DFT results

When B1 ScN is calculated with PBE, the average linear thermal expansion coefficient at 300 K is 8.431 ppm/K, the Grüneisen parameter at 300 K is 1.831, the heat capacity at constant pressure (300 K) is 38.78 J/(mol K) and the entropy at 298.15 K is 31.24 J/(mol K). In the lab, it shows a linear thermal expansion coefficient of 8.1 10⁻⁶/K (Debye-Scherrer X-ray diffraction), a heat capacity of 37.1 J/(mol K) (298.15 K) and a standard entropy of 7.1 cal/(mol K) (298 K).

When InTe (space group Fm-3m) is calculated with PBEsol, the average linear thermal expansion coefficient at 300 K is 19.80 ppm/K, the Grüneisen parameter at 300 K is 2.048, the heat capacity at constant pressure (300 K) is 51.60 J/(mol K) and the entropy at 298.15 K is 99.80 J/(mol K). Measurements on InTe (I4/mcm) find a heat capacity of 50.68 J/(mol K) (298.15 K, adiabatic calorimetry) and a standard entropy of 25.26 cal/(mol K) (298 K).

When CaCu₃Co₄O₁₂ (space group Im3̄) (double counting: following, kelvin: 600) is calculated with PBEsol+DMFT at 600 K, the magnetic-ion contribution to the states at the poorer edge of the DMFT gap (0 if there is no gap or a wide band sets it) is 0.0 % and the electronic heat capacity coefficient by DMFT is 74 mJ/(mol K²).

We ran PBEsol, quasi-harmonic to first order, at constant pressure, with the electrons' part, if any on CaB₂C₆ (space group P6/mmm) and found that its heat capacity at constant pressure at 300 K by PBEsol is 101.7 J/(mol K).

We ran PBEsol, quasi-harmonic to first order, at constant pressure, with the electrons' part, if any on SrTa₂O₆ (space group P3̄1m) and found that its heat capacity at constant pressure at 300 K by PBEsol is 172.8 J/(mol K).

When CaAg₄Zn₈ (space group I4/mmm) is calculated with a learned potential, quasi-harmonic to first order, at constant pressure, on a structure that the potential relaxed and DFT didn't, the heat capacity at constant pressure at 300 K by a learned potential is 328 J/(mol K).

When BN (space group F4̄3m) is calculated with PBEsol, the average linear thermal expansion coefficient at 300 K is 1.650 ppm/K, the Grüneisen parameter at 300 K is 0.834, the heat capacity at constant pressure (300 K) is 16.216 J/(mol K) and the entropy at 298.15 K is 6.618 J/(mol K). In experiments on it, the linear thermal expansion coefficient is 1.2 10⁻⁶/K (zinc blende, 300 K) and the heat capacity is 15.96 J/(mol K) (300 K, handbook value). In experiments on BN (phase not stated), the standard entropy is 14.81 J/(mol K) (298.15 K).

When wurtzite BeS (space group P6₃mc) is calculated with PBE, the entropy at 298.15 K is 30.60 J/(mol K). In experiments on BeS (F-43m), the standard entropy is 34 J/(mol K) (298 K).

When Rb₂Sn₂O₃ (space group R3̄m) (temperature: 300) is calculated with self-consistent phonons (a learned potential corrected by r2SCAN, on DFT's structure as the potential relaxed it when warm), the SCPH lattice vibrational free energy at 300 K (r2SCAN-corrected machine-learned force field) is -21.4 meV per atom, the lattice vibrational entropy at T = 300 K (SCPH, ML force field corrected to r2SCAN) is 243.6 J/(mol K) and the dynamical stabilization temperature (SCPH, r2SCAN-corrected potential) is 0.0 K.

We ran PBEsol on stishovite (SiO2) (space group P42/mnm) and found that its average linear thermal expansion coefficient at 300 K is 4.313 ppm/K, its Grüneisen parameter at 300 K is 1.242, its heat capacity at constant pressure (300 K) is 42.51 J/(mol K) and its entropy at 298.15 K is 24.939 J/(mol K). As measured, SiO2 (P42/mnm) has a linear thermal expansion coefficient of 8 10⁻⁶/K (stishovite, along a, 291 to 773 K), a Grüneisen parameter of 1.68 (polycrystal, 298 K, thermal Gruneisen parameter from measured heat capacity), a heat capacity of 10.27 cal/(mol K) (stishovite, 298 K) and a standard entropy of 6.13 cal/(mol K) (stishovite, 298 K).

When NaAg₃Cl₄ (space group Pm3̄m) is calculated with PET-OMAD-S (machine-learned potential), the average linear thermal expansion coefficient at 300 K is 23.47 ppm/K, the Grüneisen parameter at 300 K is 1.722, the heat capacity at constant pressure (300 K) is 200.88 J/(mol K) and the entropy at 298.15 K is 359.84 J/(mol K).

When Be₂C (space group Fm3̄m) is calculated with PBEsol, the softest optical mode frequency at q = 0 (negative if unstable) is 658.4 1/cm, the average linear thermal expansion coefficient at 300 K is 6.377 ppm/K, the Grüneisen parameter at 300 K is 1.269, the heat capacity at constant pressure (300 K) is 37.95 J/(mol K) and the entropy at 298.15 K is 18.624 J/(mol K). Measurements on it find a linear thermal expansion coefficient of 10.4 10⁻⁶/K (mean from room temperature to between 540 and 980 C), a heat capacity of 43.3 J/(mol K) (298 K) and a standard entropy of 16.3 J/(mol K) (298 K).